Simulation summary

r2SCAN meta-GGA predicts that L12 HfAl3 in No. 221 has a volume of 16.8 Å³ per atom. r2SCAN meta-GGA predicts that Li2CdSnS4 in Pmn21 has a rms displacement along one axis at 0 K (Li) of 0.093 Å, a rms displacement along one axis at 0 K (Cd) of 0.047 Å, a rms displacement along one axis at 0 K (Sn) of 0.040 Å and a rms displacement along one axis at 0 K (S) of 0.056 Å. r2SCAN meta-GGA predicts that Tl2AgCu2F7 in I4/mmm has a theoretical band gap with spin-orbit coupling of 0.00 eV. r2SCAN+U predicts that KMnPaO5 in No. 15 has a net magnetic moment of 0.38 μB per atom. r2SCAN+rVV10 gives C13H14O3S in No. 2 a mean Bader basin volume (C) of 9.4 Å³, a mean Bader basin volume (H) of 6.1 Å³, a mean Bader basin volume (O) of 16.2 Å³ and a mean Bader basin volume (S) of 26.4 Å³. rVV10 predicts that C7H5Br2NO2 in No. 2 has a volume of 12.0 Å³ per atom. In experiments on it, the volume is 12.35 Å³/atom (293 K, diffraction). dielectric-dependent PBE0 gives the Tb2Zr2O7/GaN insulator-semiconductor interface (remark: a learned potential made the glass; 4f levels left out) a theoretical insulator gap of 5.732 eV. r2SCAN meta-GGA predicts that NiRhZnGe in No. 119 has a formation energy of -0.33 eV per atom. DFT (PBEsol) predicts that AgZnVSO3 in P1 has a lowest optical phonon at the zone centre (negative if imaginary) of 51.62 cm⁻¹. r2SCAN meta-GGA predicts that Ca3Al5 in P63/mmc has an absorption of a small sphere in water (400 to 700 nm) of 16 μm²/μm³ and an absorption of a small sphere in water (700 to 1350 nm) of 5.4 μm²/μm³. r2SCAN+rVV10 predicts that Fm-3m Cs2PbCl6(111) on Cmc21 Ag2GeS3(100) has a work of separation of 0.220 J/m², a shortest distance across of 3.08 Å and an interface dipole of -0.274 eV. r2SCAN+rVV10 gives La4SiTeSe2 in No. 10 an electrons per atom (filled shells, La 5d) of 2.1, a band centre from the Fermi level (filled shells, La 5d) of -2.83 eV, an electrons per atom (filled shells, La 4f) of 0.2, a band centre from the Fermi level (filled shells, La 4f) of -2.10 eV, an electrons per atom (filled shells, Si 3p) of 3.0 and a band centre from the Fermi level (filled shells, Si 3p) of -1.43 eV. r2SCAN+rVV10 gives ScP2S6 in No. 146 a bulk modulus of 22 GPa. r2SCAN meta-GGA predicts that ZrPdGa5 in No. 123 has a nearest neighbours (Pd–Ga) of 2.55 Å, a nearest neighbours (Ga–Ga) of 2.78 Å and a nearest neighbours (Zr–Ga) of 2.87 Å. HSE06+D3 gives a 2D sheet of In2TeSe in No. 186 (2 layers) a cleavage energy of 0.18 J/m². r2SCAN meta-GGA predicts that Fe2MnGa in I4/mmm has a resistivity times mean free path along worst axis of 28.4 ×10⁻¹⁶ Ω m². HSE06 hybrid DFT predicts that HgNb2O6 in No. 60 has a net magnetic moment of 0.00 μB per atom. r2SCAN meta-GGA predicts that Zr4VZn3 in No. 123 has a resistivity times mean free path along worst axis of 73.2 ×10⁻¹⁶ Ω m². r2SCAN meta-GGA predicts that NbFe3Al2 in No. 12 has a states at the Fermi level of 0.62 per eV per atom. r2SCAN meta-GGA predicts that the (100) facet of L12 NbZn3 (terminated by 2 Zn over NbZn) has a work function of 3.26 eV. r2SCAN meta-GGA predicts that Fr2MoAgI6 in No. 225 has a mean electron effective mass of 0.30 electron masses. r2SCAN+rVV10 predicts that GaSe on HfS3 has a binding energy of 14.7 meV/Å², a spacing of 3.48 Å and an interface dipole of 0.00896 eV. r2SCAN+U gives CuMg30VO32 in No. 47 a quadrupole coupling size (V) of 9.39 MHz and a highest NQR line (V) of 1.87 MHz. r2SCAN+rVV10 predicts that rhombohedral RbSmS2(0001)/cubic MgO(100) has a work of separation of 0.156 J/m², a shortest distance across of 3.62 Å and an interface dipole of -0.140 eV. r2SCAN meta-GGA gives Ca2PtO4 in No. 65 (remark: without LO-TO splitting) a highest zone-center phonon frequency of 544 cm⁻¹. a photovoltaic cell's simulation (drift-diffusion, with HSE06's gap and AMSET on r2SCAN's bands) predicts that Na2PtSe2 in No. 36 has a cell efficiency under the laser at 405 nm of 38.3 %, a fill factor under the laser at 405 nm of 86 %, a short-circuit current per watt under the laser at 405 nm of 326 mA/W and an open-circuit voltage under the laser at 405 nm of 1.36 V. DFT (PBEsol) gives NbPtCo2 in No. 38 a theoretical band gap of 0.00 eV. r2SCAN+rVV10 predicts that Fr2NaBi in No. 194 has a hole mass (in the ab plane) of 2.6 m_e and a hole mass (along c) of 5.4 m_e. r2SCAN+U predicts that NiP2O6 in No. 15 has a rms displacement along one axis at 298 K (Ni) of 0.070 Å, a rms displacement along one axis at 298 K (P) of 0.065 Å and a rms displacement along one axis at 298 K (O) of 0.088 Å. HSE06 hybrid DFT predicts that Lu2Nb2O7 in No. 227 has a sizes of the largest moments within atomic spheres (Nb) of 0.42 μB. r2SCAN meta-GGA predicts that Hf3TiRh4 in No. 123 has an interband ε2 (0.5 eV) of 117, an interband ε2 (0.75 eV) of 37, an interband ε2 (1 eV) of 19, an interband ε2 (1.25 eV) of 14, an interband ε2 (1.5 eV) of 12 and an interband ε2 (2 eV) of 9.7. r2SCAN meta-GGA gives Zr3Al5 in No. 63 a states at the Fermi level per eV per atom of its element (Zr 4d) of 0.60 and a states at the Fermi level per eV per atom of its element (Al 3p) of 0.14.